First-principles data

Y2ScSiC (Cmcm, orthorhombic)
functional: r2SCAN meta-GGA
volume per atom: 20.5 Å³ per atom

PaHg (P-6m2)
functional: r2SCAN meta-GGA
volume per atom: 24.1 Å³ per atom

paratellurite (tellurium dioxide)
functional: r2SCAN meta-GGA
volume per atom: 15.0 Å³ per atom
experimental value: volume = 14.70 Å³/atom (diffraction)

Ba2BiBr (barium bismuth bromide) (R-3m, rhombohedral)
functional: r²SCAN+rVV10
volume per atom: 42.3 Å³ per atom

AgZnIn3 intermetallic (P2_1/m, monoclinic)
functional: r2SCAN meta-GGA
volume per atom: 22.7 Å³ per atom

Sr2PdAl2Ga intermetallic (P-6m2, hexagonal)
functional: r2SCAN meta-GGA
volume per atom: 26.2 Å³ per atom

RbCuZnS2 (Cmme)
functional: DFT (PBEsol)
volume per atom: 22.4 Å³ per atom

Y4InGa (P21/m)
functional: r2SCAN meta-GGA
volume per atom: 28.0 Å³ per atom

Ir4Ge5 (iridium germanide) (P-4c2, tetragonal)
functional: r²SCAN+rVV10
volume per atom: 16.1 Å³ per atom

Cu2ZnSi0.25Ge0.75S4 (Pmn2_1, orthorhombic), random-alloy phase
functional: r2SCAN meta-GGA
volume per atom: 18.4 Å³ per atom

Nb3Cu2Tl2 intermetallic (P2/m, monoclinic)
functional: r2SCAN meta-GGA
volume per atom: 19.7 Å³ per atom

Ta2Co3Ni3 intermetallic (Pmmm, orthorhombic)
functional: r2SCAN meta-GGA
volume per atom: 11.8 Å³ per atom

BaAu2SiTe3Se (P1, triclinic)
functional: DFT (PBEsol)
volume per atom: 29.8 Å³ per atom

Na3BrI2 (P1), Cm order with 56% unlike pairs
functional: PET-OMat-S (machine-learned potential)
volume per atom: 42.5 Å³ per atom

Sc4C2F3 (P-3m1)
functional: BEEF-vdW
volume per atom: 13.7 Å³ per atom

AgBSi4N4 (P-43m, cubic)
functional: HSE06 hybrid DFT
volume per atom: 29.0 Å³ per atom

Ca2Rh5Ga4 intermetallic (Fmmm, orthorhombic)
functional: r2SCAN meta-GGA
volume per atom: 18.2 Å³ per atom

Ga4B2N4AsP (Cm, monoclinic)
functional: HSE06 hybrid DFT
volume per atom: 11.8 Å³ per atom

CaLaCu10 intermetallic (Pmmm, orthorhombic)
functional: r2SCAN meta-GGA
volume per atom: 15.1 Å³ per atom

epsilon-gallium selenide
functional: r²SCAN+rVV10
volume per atom: 24.5 Å³ per atom
experimental value: volume = 24.14 Å³/atom (diffraction)

ZrCo2RuB (zirconium cobalt ruthenium boride) (P4/mmm, tetragonal)
functional: r2SCAN meta-GGA
volume per atom: 12.4 Å³ per atom

stannite Cu2CdSnS4 (I-42m), +0.5% uniaxial strain along [110]
functional: AM05
volume per atom: 21.0 Å³ per atom

Mg3VO4 (Cmmm)
functional: HSE06 hybrid DFT
volume per atom: 9.4 Å³ per atom

Zr3Cd intermetallic (Pm-3m, cubic)
functional: SCAN+rVV10
volume per atom: 21.7 Å³ per atom